compound; symmetry; system; method; remark; result; experiment
Sn6Fe6La; P6/mmm; -; r2SCAN meta-GGA; -; Fermi-level density of states g(EF) in the presence of SOC 0.51 per eV per atom; -
Sc3PdPtIn3; P-6; -; r2SCAN meta-GGA; -; "mean Sc Bader volume 11.4 Å^3; mean Pd Bader volume 24.4 Å^3; mean Pt Bader volume 26.4 Å^3; mean In Bader volume 25.7 Å^3"; -
Pb2HfTiO6; Imm2; -; SevenNet-l3i5+D3(BJ) (machine-learned potential); -; volume 14.2 Å3/atom; -
SrLi2Se2; P-3m1; -; r2SCAN meta-GGA; -; volume 23.2 Å3/atom; -
Li3HF2; P3m1; -; r2SCAN meta-GGA; -; "Vzz(H) 0.01 ×10²¹ V/m²; electric field gradient asymmetry η at the hydrogen nucleus 0.00; H NQCC (absolute value) 0.0007 MHz; H NQR frequency ν_NQR (highest line) 0.0005 MHz"; -
GaSrGeH; P3m1; electron transport; r2SCAN + spin-orbit coupling; The undoped crystal's own electrons and holes change the coefficient by 10 μV/K or more up to 10¹⁸ per cm³ at 900 K, and the second set's often at heavier doping and lower temperature too. Those values hang on the gap, and on giving electrons and holes the same relaxation time. r2SCAN usually makes a gap too narrow. HSE06 gives these bands a gap of 0.97 eV; "thermopower at 600 K for a doping level of 1e+18 cm⁻³ -592 μV K⁻¹; thermopower at 600 K for a doping level of 1e+19 cm⁻³ -395 μV K⁻¹; thermopower at 600 K for a doping level of 1e+20 cm⁻³ -204 μV K⁻¹; thermopower at 600 K for a doping level of 1e+21 cm⁻³ -67 μV K⁻¹"; -
double perovskite YbNaCs2Cl6; -; -; HSE06 hybrid DFT; "doubtful: two programs disagree under PBEsol; 4f levels left out"; theoretical band-gap energy 6.79 eV; YbNaCs2Cl6 (Fm-3m): optical gap 4.12 eV (nanostructure, UV-vis absorption)
P42/mnm GeO2(110) on P21 Te2O5(001); -; -; r2SCAN+rVV10 with HSE06 band edges; -; "VBO (GeO2 − Te2O5) -0.125 eV; CBO (GeO2 − Te2O5) 0.290 eV"; -